r2SCAN+U run on Co3B7O13I (space group R3c) finished: constant-volume heat capacity (Cv, 50 K) = 38 J/(mol K), constant-volume heat capacity (Cv, 100 K) = 108 J/(mol K), constant-volume heat capacity (Cv, 200 K) = 228 J/(mol K), constant-volume heat capacity (Cv, 298 K) = 326 J/(mol K), constant-volume heat capacity (Cv, 600 K) = 487 J/(mol K), constant-volume heat capacity (Cv, 1000 K) = 552 J/(mol K)
r2SCAN run on Ca2Al3O5(OH)3 (space group Cmce) finished: constant-volume heat capacity (Cv, 50 K) = 27 J/(mol K), constant-volume heat capacity (Cv, 100 K) = 90 J/(mol K), constant-volume heat capacity (Cv, 200 K) = 189 J/(mol K), constant-volume heat capacity (Cv, 298 K) = 251 J/(mol K), constant-volume heat capacity (Cv, 600 K) = 331 J/(mol K), constant-volume heat capacity (Cv, 1000 K) = 362 J/(mol K)
r2SCAN run on Cs3MgH5 (space group I4/mcm) finished: constant-volume heat capacity (Cv, 50 K) = 72.0 J/(mol K), constant-volume heat capacity (Cv, 100 K) = 98.1 J/(mol K), constant-volume heat capacity (Cv, 200 K) = 133.2 J/(mol K), constant-volume heat capacity (Cv, 298 K) = 157.5 J/(mol K), constant-volume heat capacity (Cv, 600 K) = 196.2 J/(mol K), constant-volume heat capacity (Cv, 1000 K) = 212.4 J/(mol K)
r2SCAN run on V5Ge3 (space group P6_3/mcm) finished: constant-volume heat capacity (Cv, 50 K) = 31.2 J/(mol K), constant-volume heat capacity (Cv, 100 K) = 97.6 J/(mol K), constant-volume heat capacity (Cv, 200 K) = 160.8 J/(mol K), constant-volume heat capacity (Cv, 298 K) = 180.8 J/(mol K), constant-volume heat capacity (Cv, 600 K) = 194.4 J/(mol K), constant-volume heat capacity (Cv, 1000 K) = 197.6 J/(mol K)
r2SCAN run on Ca2MgNpN4 (space group I4/mmm) finished: constant-volume heat capacity (Cv, 50 K) = 20.0 J/(mol K), constant-volume heat capacity (Cv, 100 K) = 63.2 J/(mol K), constant-volume heat capacity (Cv, 200 K) = 129.6 J/(mol K), constant-volume heat capacity (Cv, 298 K) = 160.0 J/(mol K), constant-volume heat capacity (Cv, 600 K) = 188.0 J/(mol K), constant-volume heat capacity (Cv, 1000 K) = 195.2 J/(mol K)
r2SCAN run on BaCu2As2 (space group I4/mmm) finished: constant-volume heat capacity (Cv, 50 K) = 55.5 J/(mol K), constant-volume heat capacity (Cv, 100 K) = 95.5 J/(mol K), constant-volume heat capacity (Cv, 200 K) = 116.0 J/(mol K), constant-volume heat capacity (Cv, 298 K) = 120.5 J/(mol K), constant-volume heat capacity (Cv, 600 K) = 123.5 J/(mol K), constant-volume heat capacity (Cv, 1000 K) = 124.5 J/(mol K)
r2SCAN run on NiPt3 (space group P4/mmm) finished: constant-volume heat capacity (Cv, 50 K) = 36.4 J/(mol K), constant-volume heat capacity (Cv, 100 K) = 71.2 J/(mol K), constant-volume heat capacity (Cv, 200 K) = 90.8 J/(mol K), constant-volume heat capacity (Cv, 298 K) = 95.6 J/(mol K), constant-volume heat capacity (Cv, 600 K) = 98.8 J/(mol K), constant-volume heat capacity (Cv, 1000 K) = 99.2 J/(mol K)
r2SCAN run on AgScSeS (space group Cm) finished: constant-volume heat capacity (Cv, 50 K) = 35.2 J/(mol K), constant-volume heat capacity (Cv, 100 K) = 66.0 J/(mol K), constant-volume heat capacity (Cv, 200 K) = 88.0 J/(mol K), constant-volume heat capacity (Cv, 298 K) = 94.0 J/(mol K), constant-volume heat capacity (Cv, 600 K) = 98.4 J/(mol K), constant-volume heat capacity (Cv, 1000 K) = 99.2 J/(mol K)
r2SCAN+rVV10 run on tetrafluorosilane (SiF4) (space group I-43m) finished: constant-volume heat capacity (Cv, 50 K) = 33.0 J/(mol K), constant-volume heat capacity (Cv, 100 K) = 53.0 J/(mol K), constant-volume heat capacity (Cv, 200 K) = 76.5 J/(mol K), constant-volume heat capacity (Cv, 298 K) = 90.5 J/(mol K), constant-volume heat capacity (Cv, 600 K) = 111.0 J/(mol K), constant-volume heat capacity (Cv, 1000 K) = 119.0 J/(mol K)
r2SCAN+rVV10 run on cesium uranyl bromide (Cs2UO2Br4) (space group P2_1/c) finished: constant-volume heat capacity (Cv, 50 K) = 121.5 J/(mol K), constant-volume heat capacity (Cv, 100 K) = 169.2 J/(mol K), constant-volume heat capacity (Cv, 200 K) = 197.1 J/(mol K), constant-volume heat capacity (Cv, 298 K) = 207.0 J/(mol K), constant-volume heat capacity (Cv, 600 K) = 217.8 J/(mol K), constant-volume heat capacity (Cv, 1000 K) = 222.3 J/(mol K)
r2SCAN run on half-Heusler lithium zinc nitride (LiZnN) finished: constant-volume heat capacity (Cv, 50 K) = 7.5 J/(mol K), constant-volume heat capacity (Cv, 100 K) = 20.4 J/(mol K), constant-volume heat capacity (Cv, 200 K) = 43.5 J/(mol K), constant-volume heat capacity (Cv, 298 K) = 56.7 J/(mol K), constant-volume heat capacity (Cv, 600 K) = 69.6 J/(mol K), constant-volume heat capacity (Cv, 1000 K) = 72.9 J/(mol K)
r2SCAN+rVV10 run on Sr6TeSe2S3 (space group C2/m) finished: constant-volume heat capacity (Cv, 50 K) = 112 J/(mol K), constant-volume heat capacity (Cv, 100 K) = 217 J/(mol K), constant-volume heat capacity (Cv, 200 K) = 275 J/(mol K), constant-volume heat capacity (Cv, 298 K) = 288 J/(mol K), constant-volume heat capacity (Cv, 600 K) = 296 J/(mol K), constant-volume heat capacity (Cv, 1000 K) = 299 J/(mol K)
r2SCAN run on copper metavanadate (CuV2O6) (space group C2/c) finished: constant-volume heat capacity (Cv, 50 K) = 30.6 J/(mol K), constant-volume heat capacity (Cv, 100 K) = 75.6 J/(mol K), constant-volume heat capacity (Cv, 200 K) = 132.3 J/(mol K), constant-volume heat capacity (Cv, 298 K) = 163.8 J/(mol K), constant-volume heat capacity (Cv, 600 K) = 202.5 J/(mol K), constant-volume heat capacity (Cv, 1000 K) = 216.0 J/(mol K) [experiment: CuV2O6 (P-1): heat capacity 175.1 J/(mol K) (powder, 320 K, DSC)]
r2SCAN run on δ-Ni2Al3 (space group P-3m1) finished: constant-volume heat capacity (Cv, 50 K) = 11.0 J/(mol K), constant-volume heat capacity (Cv, 100 K) = 49.0 J/(mol K), constant-volume heat capacity (Cv, 200 K) = 93.5 J/(mol K), constant-volume heat capacity (Cv, 298 K) = 109.0 J/(mol K), constant-volume heat capacity (Cv, 600 K) = 120.5 J/(mol K), constant-volume heat capacity (Cv, 1000 K) = 123.0 J/(mol K)
r2SCAN+rVV10 run on Sr3CaS4 (space group Cmmm) finished: constant-volume heat capacity (Cv, 50 K) = 49.6 J/(mol K), constant-volume heat capacity (Cv, 100 K) = 123.2 J/(mol K), constant-volume heat capacity (Cv, 200 K) = 174.4 J/(mol K), constant-volume heat capacity (Cv, 298 K) = 187.2 J/(mol K), constant-volume heat capacity (Cv, 600 K) = 196.8 J/(mol K), constant-volume heat capacity (Cv, 1000 K) = 198.4 J/(mol K)
r2SCAN run on Cu3GeO2(PO4)2 (space group P21/m) finished: constant-volume heat capacity (Cv, 50 K) = 46 J/(mol K), constant-volume heat capacity (Cv, 100 K) = 117 J/(mol K), constant-volume heat capacity (Cv, 200 K) = 214 J/(mol K), constant-volume heat capacity (Cv, 298 K) = 272 J/(mol K), constant-volume heat capacity (Cv, 600 K) = 350 J/(mol K), constant-volume heat capacity (Cv, 1000 K) = 379 J/(mol K)
r2SCAN run on Ba2RuH6 (space group Fm-3m) finished: constant-volume heat capacity (Cv, 50 K) = 38.7 J/(mol K), constant-volume heat capacity (Cv, 100 K) = 62.1 J/(mol K), constant-volume heat capacity (Cv, 200 K) = 87.3 J/(mol K), constant-volume heat capacity (Cv, 298 K) = 113.4 J/(mol K), constant-volume heat capacity (Cv, 600 K) = 169.2 J/(mol K), constant-volume heat capacity (Cv, 1000 K) = 198.9 J/(mol K)
r2SCAN+U run on Sr6YMn(BO3)6 (space group P-1) finished: constant-volume heat capacity (Cv, 50 K) = 96 J/(mol K), constant-volume heat capacity (Cv, 100 K) = 259 J/(mol K), constant-volume heat capacity (Cv, 200 K) = 442 J/(mol K), constant-volume heat capacity (Cv, 298 K) = 544 J/(mol K), constant-volume heat capacity (Cv, 600 K) = 691 J/(mol K), constant-volume heat capacity (Cv, 1000 K) = 752 J/(mol K)
r2SCAN run on YSc(AsO4)2 (space group I-4m2) finished: constant-volume heat capacity (Cv, 50 K) = 28 J/(mol K), constant-volume heat capacity (Cv, 100 K) = 91 J/(mol K), constant-volume heat capacity (Cv, 200 K) = 174 J/(mol K), constant-volume heat capacity (Cv, 298 K) = 217 J/(mol K), constant-volume heat capacity (Cv, 600 K) = 271 J/(mol K), constant-volume heat capacity (Cv, 1000 K) = 288 J/(mol K)
r2SCAN run on PbYCuS3 (space group Pnma) finished: constant-volume heat capacity (Cv, 50 K) = 51.0 J/(mol K), constant-volume heat capacity (Cv, 100 K) = 95.4 J/(mol K), constant-volume heat capacity (Cv, 200 K) = 130.8 J/(mol K), constant-volume heat capacity (Cv, 298 K) = 140.4 J/(mol K), constant-volume heat capacity (Cv, 600 K) = 147.0 J/(mol K), constant-volume heat capacity (Cv, 1000 K) = 148.8 J/(mol K)
r2SCAN+U run on Ba3Mn2O6 (space group I4/mmm) finished: constant-volume heat capacity (Cv, 50 K) = 47 J/(mol K), constant-volume heat capacity (Cv, 100 K) = 121 J/(mol K), constant-volume heat capacity (Cv, 200 K) = 208 J/(mol K), constant-volume heat capacity (Cv, 298 K) = 240 J/(mol K), constant-volume heat capacity (Cv, 600 K) = 265 J/(mol K), constant-volume heat capacity (Cv, 1000 K) = 271 J/(mol K)
r2SCAN+rVV10 run on WMo3Te2Se6 (space group P-6m2) finished: constant-volume heat capacity (Cv, 50 K) = 68 J/(mol K), constant-volume heat capacity (Cv, 100 K) = 170 J/(mol K), constant-volume heat capacity (Cv, 200 K) = 253 J/(mol K), constant-volume heat capacity (Cv, 298 K) = 277 J/(mol K), constant-volume heat capacity (Cv, 600 K) = 294 J/(mol K), constant-volume heat capacity (Cv, 1000 K) = 298 J/(mol K)
r2SCAN+rVV10 run on monoclinic Fe3Se4 (space group C2/m) finished: constant-volume heat capacity (Cv, 50 K) = 62.3 J/(mol K), constant-volume heat capacity (Cv, 100 K) = 123.9 J/(mol K), constant-volume heat capacity (Cv, 200 K) = 158.9 J/(mol K), constant-volume heat capacity (Cv, 298 K) = 167.3 J/(mol K), constant-volume heat capacity (Cv, 600 K) = 172.9 J/(mol K), constant-volume heat capacity (Cv, 1000 K) = 173.6 J/(mol K) [experiment: heat capacity 220.1 J/(mol K) (298.15 K, assessed value quoted in a review)]
r2SCAN run on YScO2(O2) (space group Cm) finished: constant-volume heat capacity (Cv, 50 K) = 9.0 J/(mol K), constant-volume heat capacity (Cv, 100 K) = 38.4 J/(mol K), constant-volume heat capacity (Cv, 200 K) = 89.4 J/(mol K), constant-volume heat capacity (Cv, 298 K) = 114.0 J/(mol K), constant-volume heat capacity (Cv, 600 K) = 138.6 J/(mol K), constant-volume heat capacity (Cv, 1000 K) = 145.2 J/(mol K)